Simulation summary

As measured, FePt3 (Pm-3m) has an ordered moment of 3.3 μB (for Fe, neutron diffraction). At the rSCAN level, L12 FePt3 (Pm-3m) (remark: not the ground state) shows a near-Fermi-level density of states (DOS, window half-width ≈ 0.2 eV) of 0.746 states/eV per atom, a mean carrier speed at the Fermi energy of 4.197 10⁵ m/s, a near-E_F spin polarization of -29.11 % and a maximum local spin moment of 3.497 μ_B.
According to HSE06, TiSi (Cmmm) (+1% axial strain in the [001] direction) has a near-Fermi-level density of states (DOS, window half-width ≈ 0.2 eV) of 0.388 states/eV per atom, a mean carrier speed at the Fermi energy of 5.500 10⁵ m/s, an E(ε) − E(0) of 0.476 meV per atom and a uniaxial normal stress (compression negative) of 1.257 GPa.
At the MN15-L level, Y3Ag2In (P4/mmm) shows a near-Fermi-level density of states (DOS, window half-width ≈ 0.2 eV) of 0.977 states/eV per atom.
According to BEEF-vdW, MgGa (C2/m) (-0.8% axial strain in the [001] direction) has a near-Fermi-level density of states (DOS, window half-width ≈ 0.2 eV) of 0.379 states/eV per atom and a mean carrier speed at the Fermi energy of 10.77 10⁵ m/s.
According to r2SCAN-L, LuGa2Al2 (I4/mmm) has a near-Fermi-level density of states (DOS, window half-width ≈ 0.2 eV) of 0.385 states/eV per atom.
According to PBEsol, IrO3 (R-3c) (+2% (11-20) biaxial strain) has a near-Fermi-level density of states (DOS, window half-width ≈ 0.2 eV) of 0.513 states/eV per atom, an E(ε) − E(0) of 7.277 meV per atom and an avg. in-plane stress (+ = tension) of 5.595 GPa.
At the HISS level, Sc3GeO (Pm-3m) (with the lattice vectors of Sc3SnO) shows a near-Fermi-level density of states (DOS, window half-width ≈ 0.2 eV) of 0.895 states/eV per atom.
According to PBEsol, VAgAl2 (P4/mmm) has a near-Fermi-level density of states (DOS, window half-width ≈ 0.2 eV) of 0.402 states/eV per atom, a G_Hill of 57.42 GPa, an aggregate Young's modulus Y (VRH) of 150.1 GPa, a C11 of 272.0 GPa, a C12 of 35.75 GPa and a C13 of 96.46 GPa.
According to PBEsol, TiTaRe3 (Fmm2) (at a pressure of 20 GPa) has a near-Fermi-level density of states (DOS, window half-width ≈ 0.2 eV) of 0.594 states/eV per atom.
According to rVV10, monoclinic PdSe2 has a near-Fermi-level density of states (DOS, window half-width ≈ 0.2 eV) of 0.213 states/eV per atom, a G_Hill of 26.42 GPa, an aggregate Young's modulus Y (VRH) of 68.13 GPa, an energy difference ΔE with respect to the octahedral 1T phase of -0.44 meV per atom, a Poisson's ratio from the Hill-averaged bulk and shear moduli of 0.289 and an aggregate compressional wave velocity V_P of 3.623 km/s.
At the PBEsol level, PtIn2 (Fm-3m) (+1.2% (111) biaxial strain) shows a near-Fermi-level density of states (DOS, window half-width ≈ 0.2 eV) of 0.381 states/eV per atom, a mean carrier speed at the Fermi energy of 11.27 10⁵ m/s, an E(ε) − E(0) of 2.431 meV per atom and an avg. in-plane stress (+ = tension) of 1.527 GPa.
At the HSE06 level, Ba2IrO4 (I4/mmm) (-0.5% uniaxial strain along [110]) shows a near-Fermi-level density of states (DOS, window half-width ≈ 0.2 eV) of 0.392 states/eV per atom, an E(ε) − E(0) of 0.230 meV per atom and a uniaxial normal stress (compression negative) of -0.915 GPa.
According to OFR2, TaTi3CN (Cm) has a near-Fermi-level density of states (DOS, window half-width ≈ 0.2 eV) of 0.736 states/eV per atom.
According to r²SCAN, the (101) surface of Hf5NbFe4 (P4/mmm) (9.2 Å film) has a near-Fermi-level density of states (DOS, window half-width ≈ 0.2 eV) of 0.827 states/eV per atom, a near-E_F spin polarization of -10.76 % and a maximum local spin moment of 2.779 μ_B.
According to rev-vdW-DF2, ScPt5Si (P4/mmm) has a near-Fermi-level density of states (DOS, window half-width ≈ 0.2 eV) of 0.364 states/eV per atom.
According to HSE06, Nb6PtGa (Pm-3) (with the lattice vectors of Mo6PtGa) has a near-Fermi-level density of states (DOS, window half-width ≈ 0.2 eV) of 1.041 states/eV per atom.
At the HSE06 level, C15 TaV2 (-1.6% (111) biaxial strain) shows a near-Fermi-level density of states (DOS, window half-width ≈ 0.2 eV) of 1.038 states/eV per atom, an E(ε) − E(0) of 2.397 meV per atom and an avg. in-plane stress (+ = tension) of -3.091 GPa.
According to LDA, Ba2N2F (C2/c) (+2% (001) biaxial strain) has a near-Fermi-level density of states (DOS, window half-width ≈ 0.2 eV) of 0.415 states/eV per atom.
According to rVV10, PtV2S6 (C2/m) has a near-Fermi-level density of states (DOS, window half-width ≈ 0.2 eV) of 0.193 states/eV per atom.
At the r2SCAN+D3(BJ)+SOC level, UBC (Cmcm) shows a near-Fermi-level density of states (DOS, window half-width ≈ 0.2 eV) of 1.365 states/eV per atom.
At the revTPSS level, Sc3As2S (P-3m1) shows a near-Fermi-level density of states (DOS, window half-width ≈ 0.2 eV) of 0.293 states/eV per atom.
According to MS0, Pd3MgCu2 (P-3m1) (with the lattice vectors of Pd3AgCu2) has a near-Fermi-level density of states (DOS, window half-width ≈ 0.2 eV) of 0.437 states/eV per atom.
At the TPSS level, Ca3Y (P4/nmm) shows a near-Fermi-level density of states (DOS, window half-width ≈ 0.2 eV) of 1.374 states/eV per atom.
At the AM05 level, Sr2RhCoSi2 (P-4m2) shows a near-Fermi-level density of states (DOS, window half-width ≈ 0.2 eV) of 0.527 states/eV per atom.
At the PBEsol level, a ZrBi(101) slab (P4/nmm) (d_slab = 13.4 Å) shows a near-Fermi-level density of states (DOS, window half-width ≈ 0.2 eV) of 0.682 states/eV per atom.
According to PBEsol, stannite Cu2CoSnSe4 has a near-Fermi-level density of states (DOS, window half-width ≈ 0.2 eV) of 0.543 states/eV per atom, a near-E_F spin polarization of -45.72 % and a maximum local spin moment of 1.785 μ_B.
At the PBEsol level, a Mg3Pd2Ag3(10-10) slab (P-62m) (d_slab = 18.8 Å) shows a near-Fermi-level density of states (DOS, window half-width ≈ 0.2 eV) of 0.324 states/eV per atom.
According to r²SCAN, Cu3ZnGa2 (P4/mmm) has a near-Fermi-level density of states (DOS, window half-width ≈ 0.2 eV) of 0.223 states/eV per atom.
According to HISS, MoNi5 (P-62m) has a near-Fermi-level density of states (DOS, window half-width ≈ 0.2 eV) of 0.533 states/eV per atom.
According to r²SCAN, the (110) surface of MgIn2Ga (I-4m2) (4.4 Å film) (remark: doubtful) has a near-Fermi-level density of states (DOS, window half-width ≈ 0.2 eV) of 0.462 states/eV per atom.
At the HSE06 level, Sc2TiCu3 (Cmmm) (with the lattice vectors of Sc2TiPd3) shows a near-Fermi-level density of states (DOS, window half-width ≈ 0.2 eV) of 0.512 states/eV per atom, a near-E_F spin polarization of -9.78 % and a maximum local spin moment of 1.428 μ_B.
At the r2SCAN+SOC level, La3CP (Cmcm) shows a near-Fermi-level density of states (DOS, window half-width ≈ 0.2 eV) of 0.859 states/eV per atom.